DFT results

Compound; Symmetry; Case; Theory; Remark; Result; experiment
NiGe on 4H-SiC(000-1); -; -; r²SCAN; -; specific interfacial energy 1.72 J/m²; -
rosiaite-type strontium metaantimonate; -; -; HSE; -; "calculated minimum direct energy gap 5.13 eV; calculated fundamental gap including spin–orbit effects 4.90 eV; crystal density 5.43 g/cc; energy above the lowest-energy combination of other phases -127 meV atom⁻¹"; band gap = 5.0 eV (powder, optical)
Cs2FHO; P21/m; -; r2SCAN + spin-orbit coupling; -; r2SCAN band gap with spin-orbit coupling 4.47 eV; -
CFN; Imm2; -; EV93; -; "mean electronic dielectric constant ε∞ 1.867; long-wavelength refractive index n∞ averaged over polarisation directions 1.366"; -
GaCrTiO6; P42nm; -; r2SCAN+U; -; "average Bader volume of Ga 6.9 Å3; average Bader volume of Cr 6.3 Å3; average Bader volume of Ti 6.8 Å3; average Bader volume of O 11.5 Å3"; -
N4Nb2Y; Cmcm; -; r²SCAN; -; "real part of the dielectric function at 633 nm 10; dielectric loss factor ε″ at 633 nm wavelength 6.6"; -
CsBiNb2O7; Pmc21; at 300 K; r²SCAN; -; "grain-interior phonon thermal conductivity parallel to a at 100 nm grain size 0.76 W/(m·K); intragranular κ_lat along the b axis (grain size 100 nm) 1.9 W/(m·K); single-grain lattice thermal conductivity κl (c axis, 100 nm grain) 1.9 W/(m·K)"; -
Nb5Ta4V; P4/mmm; -; r²SCAN; metallic, and in good metals electrons carry most of the heat; "ratio of bulk modulus to shear modulus 3.93; vl 4.49 km/s; speed of sound (transverse waves) 1.96 km/s; mean sound velocity vm 2.21 km/s; Debye temperature (ΘD) 253 K; minimal lattice thermal conductivity (k_min) 0.69 W/(m·K)"; -
CuAu-I ordered As2GaIn; P-4m2; -; the study of doping limits (r2SCAN+rVV10, against HSE06's band edges); -; "upper limit of the Fermi level under n-type doping, measured down from the CBM -0.78 eV; E_pin(p-type) − E_VBM -0.66 eV; lower of the n-type and p-type doping limits -0.78 eV"; -
AgGeTe2; Pmn21; -; r2SCAN+rVV10; -; "average Bader volume of Ag 23.1 Å3; average Bader volume of Ge 22.2 Å3; average Bader volume of Te 35.7 Å3"; -
Cl2H2MnNiO2; P3m1; -; HSE; -; calculated minimum direct energy gap 3.68 eV; -
Al2N5Sc2Y; I4/mmm; -; HSE; -; calculated Eg^dir 1.109 eV; -
B6Co2La5; R-3m; -; r²SCAN; -; "volume-normalized absorption cross section of a small nanosphere in water (400–700 nm) 11 μm²/μm³; volume-normalized absorption cross section of a small nanosphere in water (700–1350 nm) 3.2 μm²/μm³"; -
Ba2AgGaSe5; Cmc21; -; r2SCAN+rVV10 shifted to the HSE06 gap; -; "refractive index n (λ → ∞) 2.65; optical dielectric constant 7.01; refractive index at a wavelength of 589 nm 2.93; long-wavelength birefringence 0.429; birefringence value (Δn) at λ = 589 nm 0.779; absorption threshold for vertical transitions at α = 1 μm⁻¹ 1.81 eV"; -
CuO7P2Pd; C2/c; -; r2SCAN+U; -; formation enthalpy -1.83 eV atom⁻¹; -
Co4CuPt; P-6; -; GGA-PBEsol; -; formation enthalpy 0.03 eV atom⁻¹; -
CoNiW; Imm2; -; r²SCAN; -; "ωp 2.53 eV; RMS Fermi velocity 3.28 ×10⁵ m/s; interconnect figure of merit ρλ 27.7 ×10⁻¹⁶ Ω m²; minimum plasma frequency 2.44 eV; ωp,max 2.62 eV; ρλ along the most favorable axis 24.9 ×10⁻¹⁶ Ω m²"; -
A-type lanthanum oxide; -; vacancy–Ge defect pair (Vac_La–Ge_La); PBE0; "some electrons of Ge_La–v_La(-6) may be the host's own; Ge_La–v_La(-6) may not be converged; Ge_La–v_La can rearrange into a lower defect; the host may rearrange around Ge_La–v_La(-6)"; binding energy of the complex for (Ge_La–Vac_La)[6-] from Ge_La[3-] + Vac_La[3-] (energy cost of separating the pair) -0.72 eV; -
BaCu7K3S6; C2/m; -; r²SCAN; -; "a-axis hole effective mass 0.62 m₀; hole mass along the b-axis 0.62 m₀; effective hole mass along the ab-plane normal 8.2 m₀"; -
Pb5S3SeTe; Imm2; (100) surface, 6.4 Å film; HISS+SOC; -; calculated bandgap energy 0.00 eV; -
MgZrSn; -; (001) film, about 8 Å thick (on the ordered crystal's own axes), with Pb for the outermost Sn; DFT-LDA; -; DOS near EF (about ±0.2 eV) 0.772 states/eV per atom; -
ScZnZr2; Cm; -; r²SCAN; -; "bare Drude plasma energy 2.61 eV; minimum unscreened plasma energy over polarizations 2.21 eV; lowest plasmon energy 14.89 eV; LSPR quality factor −ε′/ε″ (λ = 633 nm) 0.04; percentage of solar radiation absorbed by an opaque slab 40 %; luminous transmittance of a 10 nm thick film 21 %"; -
HgGa4Sb4Te; Cm; -; HSE; -; calculated bandgap energy 0.62 eV; -
In2Se3 (indium(III) selenide); Cc; temperature: 600, bands: hse06, carriers: electrons, doping: 19; AMSET without the carriers' screening of phonons (r2SCAN's bands fitted to HSE06's, with spin-orbit coupling); -; "n-type carrier mobility at 600 K computed with AMSET 13 cm² V⁻¹ s⁻¹; μe (AMSET, 600 K, second-best axis) 15 cm² V⁻¹ s⁻¹; relative contribution of polar optical phonons to electron scattering in the pure crystal at 600 K 91 %; polar optical phonon scattering rate of electrons in the pure crystal at 600 K 238.3 per ps; AMSET carrier mobility at an n-type doping level of 10¹⁹ cm⁻³ and T = 600 K 12 cm² V⁻¹ s⁻¹; AMSET n-type conductivity at 600 K for n = 10¹⁹ cm⁻³ 20 S/cm"; -